formula & symmetry & system & theory & remark & result & expt. \\
\hline
Al$_2$Th & Fd$\bar{3}$m, no. 227 & - & DFT-r2SCAN & - & plasma frequency 4.73 eV; rms Fermi velocity 4.49 ×10⁵ m/s; resistivity times mean free path 10.7 ×10⁻¹⁶ Ω m² & - \\
germanium(II) telluride & R$\bar{3}$m, no. 166 & - & r2SCAN+rVV10 & - & shear modulus 20 GPa; Young's modulus 49 GPa & GeTe (R3m): shear modulus = 20 GPa (resonant ultrasound spectroscopy at room temperature), Young's modulus = 50.9 GPa (resonant ultrasound spectroscopy at room temperature) \\
TbNiC2 & Amm2 & - & DFT-HSE06 & - & magnetic moment 1.5 μB/atom & - \\
SmO(OH) & P21/m & - & DFT-r2SCAN & 4f levels left out & energy above hull 0.0 meV/atom; density 6.36 g/cm³ & - \\
Hf$_{11}$N$_{12}$ & P$\bar{1}$, no. 2 & - & DFT-r2SCAN & - & nearest neighbours (Hf–N) 2.18 Å & - \\
C$_4$Cr$_3$Tc$_2$ & P6$_3$/mmc, no. 194 & - & DFT-r2SCAN & - & phonon-limited resistivity at 300 K along the best direction in r2SCAN, with any correction for spin-orbit coupling 11.96 μΩ cm & - \\
Li5AlCl8 & Cmmm & - & DFT-HSE06 & - & calculated band gap 6.8 eV & - \\
Bi$_2$Tl & P6/mmm, no. 191 & - & r2SCAN+rVV10 & - & interband ε2 (3 eV) 16; interband ε2 (5 eV) 4.5 & - \\
BiPd$_6$Se & R$\bar{3}$m, no. 166 & - & DFT-r2SCAN & - & states at the Fermi level per eV per atom of its element (Pd 4d) 0.49; states at the Fermi level per eV per atom of its element (Bi 6s) 0.18; states at the Fermi level per eV per atom of its element (Bi 6p) 0.36; states at the Fermi level per eV per atom of its element (Se 4p) 0.52 & - \\
Ba2CaSnS4 & P2/m & (111) surface, ending in Ba2CaSnS4 over Ba2CaSnS4, from the bulk band edges & r2SCAN+rVV10 & - & surface ionization energy 3.7 eV & - \\
B$_3$BiC$_3$PdSc$_2$ & R3, no. 146 & temperature: 300 & DFT-HSE06 & - & lattice thermal conductivity along c at 300 K by the Boltzmann equation in HSE06 3.30 W/(m K) & - \\
perovskite potassium trifluoromagnesate & - & antisite K on the Mg sublattice, at the chemical potential limit most favorable to the defect & r2SCAN with HSE06 band edges & further charges may be stable & formation energy with Fermi level at valence band top (charge -1) 5.53 eV & - \\
Ba$_2$GaSn$_2$ & Amm2, no. 38 & - & DFT-r2SCAN & - & width of hyperbolic range 0.00 eV; mean interband ε2 from 800 to 2500 nm 18 & - \\
Cs2NaFeH6 & P-3m1 & - & DFT-r2SCAN & - & mean Bader charge (Cs) 0.80 e; mean Bader charge (Na) 0.82 e; mean Bader charge (Fe) 0.71 e; mean Bader charge (H) -0.52 e & - \\
interface between TiNi and BeTe(110) & - & - & r2SCAN with HSE06 band edges & this method failed its lab check & electron barrier 1.36 eV; hole barrier 1.04 eV & - \\
silver tetrabromoaluminate & P$\bar{4}$2c, no. 112 & - & r2SCAN+rVV10 & - & field gradient Vzz (Br) 24.8 ×10²¹ V/m²; field gradient's asymmetry (Br) 0.72; quadrupole coupling size (Br) 185 MHz; highest NQR line (Br) 100 MHz & - \\